Calculated properties

| Crystal | Symmetry | expt. | Functional | Remark | Formation enthalpy [eV/atom] |
|---|---|---|---|---|---|
| RbAlP | C2/m | - | r2SCAN+rVV10 | - | -0.59 |
| Zr₄Ir | P4̄2₁c | - | r2SCAN | - | -0.27 |
| gallium nitride | - | formation enthalpy = -130 kJ/mol (a quantity whose measured values have been debated) | MS2 | - | -0.49 |
| pyrochlore praseodymium stannate | - | - | r2SCAN | - | -2.76 |
| ScGa₂Al₆ | C2/m | - | r2SCAN | - | -0.13 |
| Fe₄Ni₁₅Rh | P4/mmm | - | r2SCAN | - | -0.10 |
| Ag₂Au₆GeSb | C2 | - | OFR2 | doubtful: it includes the strain energy of another functional's geometry | 0.05 |
| TaAu3 | Pm-3m | - | r2SCAN+rVV10 | - | 0.29 |
| V₈Au | I4/mmm | - | MACE-MPA-0 (machine-learned potential) | - | -0.02 |
| Ga₃C | P1̄ | - | r2SCAN | - | 0.04 |
| CsHF2 | R-3m | CsHF2 (I4/mcm): formation enthalpy = -2.394 eV/atom (298.15 K, evaluated thermochemical table) | LDA | doubtful: it includes the strain energy of another functional's geometry | -2.49 |
| Ba₂Pd₆PtGe | C2/m | - | r2SCAN | - | -0.56 |
| scandium nickel borocarbide | P4/mmm | - | r2SCAN | - | -0.44 |
| CuZr2N2S2 | P2/m | - | r2SCAN | - | -1.39 |
| Cd₂PdCl₈ | C2/m | - | r2SCAN+rVV10 | - | -0.97 |
| Ba₂CuSn₂F₁₄ | C2/c | - | r2SCAN+U | - | -3.08 |
| Y₂Co₅Ni₅ | Pmmm | - | r2SCAN | - | -0.14 |
| La₆RuIrPt₂ | R3 | - | r2SCAN | - | -0.76 |
| C₁₂H₂₂IPSi | P2₁ | - | r2SCAN+rVV10 | - | -0.16 |
| MgPd₈Pt₂ | C2/m | - | r2SCAN | - | -0.20 |
| Sn₂C₃Si₃ | Amm2 | - | WC | doubtful: it includes the strain energy of another functional's geometry | 0.72 |
| Hf₂Sb | I4/mmm | - | r2SCAN | - | -0.46 |
| In₂Ga₃P₃S₃ | Pmm2 | - | PBEsol | - | -0.46 |
| SrHfTe3 | C2/m | - | r2SCAN+rVV10 | - | -1.31 |
| Ag₃AuIn₃O₈ | P1̄ | - | r2SCAN | - | -0.92 |
| K₂TlFeF₆ | P2₁/c | - | r2SCAN+U | - | -2.70 |
| LaCu₃Pd₄O₁₂ | Im3̄ | - | r2SCAN+U | - | -1.08 |
| Pd6Cu2B | Fm-3m | - | r2SCAN | - | -0.15 |
| Tl₃P₁₁ | Cm | - | r2SCAN+rVV10 | - | 0.03 |
| Nb₆Fe₇Al₁₆ | Fm3̄m | - | r2SCAN | - | -0.31 |
| SrIr₂O₆ | P3̄1m | - | SevenNet-0 (machine-learned potential) | - | -1.31 |
| CaCu9Ag2 | R-3m | - | r2SCAN | - | -0.04 |